According to r²SCAN, orthorhombic Ce5Ir4 (space group Pnma, orthorhombic) has a mean Bader basin volume (Ce) of 20.0 Å³ and a mean Bader basin volume (Ir) of 26.9 Å³.
At the PBEsol+DMFT level, cubic TiNi7 (space group Fm-3m, cubic) shows a largest lasting moment of a d shell in the paramagnet of 0.257 μB and a largest instantaneous moment of a d shell of 1.613 μB.
According to GGA-PBEsol, monoclinic In2Ti2O7 (space group C2/m, monoclinic) ((001) biaxial strain, ε∥ = +2%, ε⊥ = 0) (remark: doubtful: two programs disagree under PBEsol) has an energy relative to the unstrained cell of 9.848 meV/atom.
At the HSE06+SOC level, negative charge carriers (e⁻) in orthorhombic Ba4Ti3O10 (space group Fmm2, orthorhombic) shows a Seebeck coefficient at 900 K (doping 1e+18 per cm³) of -706 μV/K, a Seebeck coefficient at 900 K (doping 1e+19 per cm³) of -508 μV/K, a Seebeck coefficient at 900 K (doping 1e+20 per cm³) of -311 μV/K and a Seebeck coefficient at 900 K (doping 1e+21 per cm³) of -144 μV/K.
According to HSE, Pd on Si's site in amorphous Si2N2O (mean over sites) (remark: this method failed its lab check in oxides; a learned potential made the glass; only 1 of 6 sites gave a value) has an effective correlation energy U (charge -1) of 1.32 eV.
According to r²SCAN, monoclinic Ta2BeP (space group P2_1/m, monoclinic) has a mean Bader charge (Ta) of 0.83 e, a mean Bader charge (Be) of 0.67 e and a mean Bader charge (P) of -2.33 e.
At the r2SCAN+rVV10 with HSE06 band edges level, MgPSe3(0001) (R-3) deposited on Ge(111) (Fd-3m) shows a valence offset (film less substrate) of -1.73 eV and a conduction offset (film less substrate) of 0.603 eV.
At the r2SCAN+U+rVV10 level, MnH2F6 (space group C2/c) shows a calculated band gap of 2.83 eV.
At the r2SCAN+U level, monoclinic Ni(VO)2(PO4)2 (space group P2_1/c, monoclinic) shows a distance to the next valence band of its spin of 0.00 eV.
At the GGA-PBEsol level, hexagonal CaYPd4Zn2 (space group P-6m2, hexagonal) shows a volume of 18.3 Å³/atom.
According to r²SCAN, orthorhombic Hf2Zn2Sn (space group Cmmm, orthorhombic) has a plasma frequency of 3.70 eV, a rms Fermi velocity of 4.66 ×10⁵ m/s, a resistivity times mean free path of 18.2 ×10⁻¹⁶ Ω m², a lowest plasma frequency of 3.47 eV, a highest plasma frequency of 4.09 eV and a resistivity times mean free path along best axis of 17.6 ×10⁻¹⁶ Ω m².
At the HSE06+BSE level, scheelite-type lutetium orthovanadate ([110] axis strained uniaxially by +3%) (remark: doubtful) shows a binding energy of the lowest direct exciton of 0.903 eV and an energy of the lowest bright exciton of 3.449 eV.
Experimentally, HfSe3 (P21/m) has a = 5.379 Å (295 K, powder X-ray diffraction, on the paper's own axes). According to r2SCAN+D3(BJ), monoclinic HfSe3 (hafnium triselenide) (space group P2_1/m, monoclinic) has a lattice constant a of 5.398 Å, a lattice constant b of 3.725 Å and a lattice constant c of 9.457 Å.
According to TASK, a (1 0 0)-oriented surface of tetragonal SrAl2Te4 (space group I422, tetragonal) (12.3 Å thick film) has a surface electron affinity of 2.74 eV.
At the r2SCAN+rVV10 level, C15H15Cl2N3O4 (space group P-1) shows a mean Bader charge (C) of 0.52 e, a mean Bader charge (H) of 0.09 e, a mean Bader charge (O) of -1.18 e, a mean Bader charge (N) of -1.31 e and a mean Bader charge (Cl) of -0.24 e.
At the GGA-PBEsol level, orthorhombic RaAu2F6 (space group Immm, orthorhombic) shows a lowest optical phonon at the zone centre (negative if imaginary) of -29.30 cm⁻¹.
According to r²SCAN, orthorhombic Ba3Ag3Au2 (space group Cmcm, orthorhombic) has a resistivity times mean free path along worst axis of 36.9 ×10⁻¹⁶ Ω m².
At the r²SCAN level, orthorhombic SrAcGa3 (space group Cmcm, orthorhombic) shows a nearest neighbours (Ga–Ga) of 2.53 Å, a nearest neighbours (Sr–Ga) of 3.32 Å and a nearest neighbours (Ac–Ga) of 3.45 Å.
At the HSE level, Cs6O2BrCl (space group R3) shows a calculated band gap of 1.85 eV.
According to r²SCAN, monoclinic CaBi3Ru4O14 (space group C2, monoclinic) has a states at Fermi level with spin-orbit coupling of 0.20 per eV per atom.
At the r2SCAN+SOC level, holes in BaTa6O16 (space group Amm2) shows a highest power factor over relaxation time (300 K) of 7.0 ×10¹⁰ W/(m K² s), a highest power factor over relaxation time (600 K) of 13 ×10¹⁰ W/(m K² s) and a highest power factor over relaxation time (900 K) of 22 ×10¹⁰ W/(m K² s).
At the r2SCAN+SOC level, trigonal Ba3Bi2MgO9 (space group P-3m1, trigonal) (remark: The undoped crystal's own electrons and holes change the coefficient by 10 μV/K or more up to 10²¹ per cm³ at 300 K, up to 10²¹ at 600 K and up to 10²¹ at 900 K, and the second set's often at heavier doping and lower temperature too. Those values, of which some even have their sign reversed, hang on the overlap, and on giving electrons and holes the same relaxation time. r2SCAN can close a real gap. HSE06 gives these bands a gap of 0.74 eV) shows a undoped conductivity over relaxation time (300 K) of 2.8 ×10¹⁸ per Ω m s, a undoped conductivity over relaxation time (600 K) of 5.9 ×10¹⁸ per Ω m s and a undoped conductivity over relaxation time (900 K) of 9.5 ×10¹⁸ per Ω m s.
According to r²SCAN, monoclinic Sr2Mn2P2N (space group C2/m, monoclinic) has a Neel temperature of 684 K, a mean field temperature of 1260 K, a Curie Weiss temperature of -945 K, a magnon bandwidth of 196 meV, a fastest magnon speed of 61 km/s and a slowest magnon speed of 28 km/s.
At the r²SCAN level, tetragonal BaZn2Si2 (space group I4/mmm, tetragonal) shows a colour CIELAB (L*) of 77, a colour CIELAB (a*) of 0.00, a colour CIELAB (b*) of -3 and a colour CIELAB (C*) of 3.
According to r2SCAN+rVV10, hexagonal TeSO (space group P-62m, hexagonal) has a density of 4.08 g/cm³, an energy above competing phases of 301 meV/atom, a cohesive energy of 3.11 eV/atom and a states at Fermi level of 0.28 per eV per atom.
According to rev-vdW-DF2, rhombohedral CrP2Se6 (space group R3, rhombohedral) ((0001) biaxial strain, ε = +1.5%) has a volume of 24.6 Å³/atom.
According to r²SCAN, monoclinic Mg16Al13 (space group Cm, monoclinic) has a nearest neighbours (Al–Al) of 2.67 Å, a nearest neighbours (Mg–Al) of 2.84 Å and a nearest neighbours (Mg–Mg) of 3.01 Å.
At the r2SCAN+U level, Ba2CuMgCr2F14 (space group C2/c) shows a volume of 12.9 Å³/atom.
According to r²SCAN, orthorhombic Ba3SnO4 (space group Pmn2_1, orthorhombic) has an electron effective mass of 1.20 m_e.
At the r²SCAN level, orthorhombic Hf2ZrFe (space group Cmcm, orthorhombic) shows a magnetic moment of 0.00 μB/atom.
Measurements on FeWO4 (P2/c) find a volume of 11.13 Å³/atom (diffraction). According to GGA-PBEsol, FeWO4 (space group P-1) (remark: doubtful: it relaxed to a cell whose proportions differ from the given one's by over 8%) has a volume of 10.8 Å³/atom.
At the r2SCAN+SOC level, negative charge carriers (e⁻) in tetragonal Cd2TeSe (space group I-42d, tetragonal) shows a Seebeck coefficient at 900 K (doping 1e+18 per cm³) of -343 μV/K and a Seebeck coefficient at 900 K (doping 1e+19 per cm³) of -166 μV/K.